Calculated properties

Formula, Symmetry, Theory, Vibrational entropy at 50 K [J/(mol K)], Vibrational entropy at 100 K [J/(mol K)], Vibrational entropy at 200 K [J/(mol K)], Vibrational entropy at 298 K [J/(mol K)], Vibrational entropy at 600 K [J/(mol K)], Vibrational entropy at 1000 K [J/(mol K)], expt.
strontium aluminum tantalum oxide Sr4AlTaO8, Cmmm, r²SCAN, 20, 81, 207, 309, 525, 697, -
AgCd2GaTe4, I-42m, r2SCAN+rVV10, 80.0, 171.2, 292.8, 368.8, 506.4, 608.0, -
scandium gallium nitride ScGa3N4, Cm, r²SCAN, 5.6, 28.0, 82.4, 132.8, 248.8, 344.8, -
protactinium titanium iodide PaTiI6, P-31m, r2SCAN+U+rVV10, 101.6, 202.4, 328.0, 405.6, 543.2, 644.8, -
LiYP4O12, C2/c, r²SCAN, 16, 65, 173, 270, 504, 709, -
barium niobium oxide Ba2Nb5O9, P4/mmm, r²SCAN, 21, 82, 221, 338, 586, 782, -
rhombohedral perovskite LaCuO3, -, r²SCAN, 7.0, 28.0, 73.0, 110.5, 188.5, 250.0, -
BiMgRuO6, P-31c, r²SCAN, 12.6, 40.5, 108.0, 169.2, 304.2, 414.0, -
Mn2SiO4, Pnma, r2SCAN+U, 7.0, 30.1, 83.3, 128.8, 229.6, 312.9, "standard entropy = 155.9 J/(mol K) (298.15 K, evaluated compilation)"
Ba2B2O5, P-1, r²SCAN, 25.2, 70.2, 144.0, 199.8, 321.3, 424.8, -
NiCoCrO4, P4122, r2SCAN+U, 4.2, 20.3, 68.6, 115.5, 219.8, 304.5, -
KLiMn2Si4O12, C2/m, r2SCAN+U, 18, 72, 200, 316, 588, 822, -
natalyite (NaVSi2O6), -, r2SCAN+U, 5, 27, 88, 146, 282, 398, -
magnesium iridium oxide MgIr2O6, P42/mnm, r²SCAN, 6.3, 27.0, 82.8, 138.6, 267.3, 375.3, -
GaCr3TiSe8, R3m, r²SCAN, 38, 134, 302, 417, 636, 800, -
La(SO4)Cl, P21/c, r²SCAN, 15.4, 49.7, 109.9, 155.4, 252.7, 335.3, -
hexagonal Pr2O3, -, r²SCAN, 10.5, 35.5, 84.5, 123.5, 202.5, 264.5, "standard entropy = 37.9 cal/(mol K) (La2O3 type, 298 K)"
δ-ZnAu2(CN)4, C2/c, r²SCAN, 60, 122, 223, 300, 454, 580, -
magnesium manganese oxide MgMnO3, Pnma, r2SCAN+U, 1.5, 11.0, 42.5, 73.5, 146.5, 206.5, -
silver zinc indium telluride AgZn2InTe4, I-42m, r2SCAN+rVV10, 68.8, 156.0, 276.0, 352.0, 489.6, 591.2, -
C6H4CdN4S2, P21/m, r2SCAN+rVV10, 42, 109, 211, 289, 471, 639, -
NbBr4, C2/m, r2SCAN+rVV10, 34.5, 84.0, 155.5, 202.0, 287.5, 350.5, -
ZnSeO4, Cmcm, r²SCAN, 9.0, 32.4, 81.0, 120.6, 207.6, 279.6, -
Sr2InNbO6, P21/c, r²SCAN, 16, 62, 155, 230, 385, 508, -